DFT results

- Ca4NiCo2O9 [P1]: DFT (r2SCAN) mean atomic volume 11.4 A^3/atom
- rhombohedral BiAlO3: HSE06+D3 mean atomic volume 10.7 A^3/atom
- Ca2Pd2Cd [Immm]: PET-OMAD-S (machine-learned potential) mean atomic volume 22.0 A^3/atom
- HfV3N4 [P4/mmm]: SevenNet-0 (machine-learned potential) mean atomic volume 9.5 A^3/atom
- PbBeF4 [P-3m1]: HSE06+D3 mean atomic volume 14.3 A^3/atom; vs measured: PbBeF4 (Pnma): volume 12.91 Å³/atom (diffraction)
- NaLaHf2O6 [Fm-3m]: r2SCAN+rVV10 mean atomic volume 13.6 A^3/atom
- ScHfNi4 [F-43m]: PET-OMat-S (machine-learned potential) mean atomic volume 13.7 A^3/atom
- AlB2-type ZrB2 [P6/mmm], -2.4% biaxial strain in the (11-20) plane: DFT (r2SCAN) mean atomic volume 9.9 A^3/atom; vs measured: unstrained ZrB2 (P6/mmm): volume 10.18 Å³/atom (diffraction)